[PBEsol] monoclinic As2 Rh2 S1 Se1 (space group P21): volume = 17 Å³/atom
[r²SCAN] orthorhombic Ag2 Er1 Se4 Tb1 (space group Cmm2): volume = 24 Å³/atom
[r2SCAN+U] orthorhombic O7 Ti1 V2 (space group Pna21): volume = 15 Å³/atom
[r²SCAN] orthorhombic Ag1 Ca5 Pd6 (space group Immm): volume = 20 Å³/atom
[r2SCAN+D4] trigonal Al4 As3 B2 P3 (space group P3m1): volume = 19 Å³/atom
[r²SCAN] half-Heusler LiAuSb: volume = 21 Å³/atom
[HSE06] perovskite barium metastannate: volume = 14 Å³/atom; vs lab value: volume 13.87 Å³/atom (diffraction)
[PBEsol] orthorhombic YFO (space group Imma) (remark: doubtful): volume = 11 Å³/atom; vs lab value: YFeO3 (Pnma): volume 11.19 Å³/atom (diffraction)